Simulation summary

We ran r²SCAN on monoclinic NaSrCuS2 (space group P2/c, No. 13) and found that its principal component of the electric field gradient at the sulfur site is 4.90 ×10²¹ V/m², its η_Q(S) is 0.14, its abs(C_Q) for S is 8.22 MHz and its highest NQR transition frequency for S is 4.12 MHz.

We ran r2SCAN shifted to the HSE06 gap on monoclinic LiAlAs2O7 (space group C2, No. 5) and found that its long-wavelength limit of the optical refractive index n_∞ is 1.73, its high-frequency relative permittivity is 3.01, its refractive index at 589 nm is 1.75, its static electronic birefringence is 0.041, its Δn at 589 nm is 0.042 and its Abbe value is 58.

When orthorhombic Ca2CdSb2 (space group Pnma, No. 62) is calculated with GGA-PBEsol, the a-axis length is 7.137 Å, the lattice parameter b is 4.597 Å, the lattice constant c is 17.36 Å, the density ρ is 5.085 g/cm³, the mean nearest-neighbour distance is 2.964 Å and the minimum interatomic distance is 2.828 Å. Experiment gives it a = 7.254, b = 4.603, c = 17.521 Å (120 K, diffraction, on the paper's own axes).

We ran r²SCAN on La2Ni4PdAs3 (space group P-4m2) and found that its plasma energy is 3.02 eV, its RMS Fermi velocity is 2.97 ×10⁵ m/s, its resistivity–mean free path product (ρλ) is 17.4 ×10⁻¹⁶ Ω m², its min. plasma freq. is 1.65 eV, its ω_p,max is 3.51 eV and its ρλ product along the best axis is 13.2 ×10⁻¹⁶ Ω m².